As measured, In2Te3 (F-43m) has a volume of 35.18 Å³/atom (diffraction). At the HSE06+D3(BJ) level, Bi2Te3-type In2Te3 shows a V/N of 28.9 Å^3/atom.

According to r2SCAN, Lu2BaO4 (Cmcm) has a V/N of 15.0 Å^3/atom.

According to HSE12, CuCs3F6 (P-1) (at 4 GPa) has a V/N of 18.8 Å^3/atom.

At the r2SCAN+rVV10 level, CaLaPd2As2 (P-3m1) shows a V/N of 21.6 Å^3/atom.

According to HSE06, Ga3AlIn2As4Sb2 (Cm) has a V/N of 26.9 Å^3/atom.

According to r2SCAN, U6Pd4Cs2S17 (P4/mnc) has a V/N of 24.5 Å^3/atom.

At the r2SCAN level, Cu2HgPbSe2Te2 (C2) shows a V/N of 28.3 Å^3/atom.

According to r2SCAN, GaPdSr (P6_3/mmc) has a V/N of 24.6 Å^3/atom.

According to r2SCAN+U, monophosphate tungsten bronze W7O25P2 has a V/N of 13.7 Å^3/atom.

According to LDA, MgCdSe2 (P-4m2) has a V/N of 26.4 Å^3/atom.

When Au (P63/mmc) is measured, the volume is 17.77 Å³/atom (diffraction). According to r2SCAN, hcp Au (P63/mmc) has a V/N of 17.6 Å^3/atom.

According to r2SCAN, RhCuAl4 (C2/m) has a V/N of 14.0 Å^3/atom.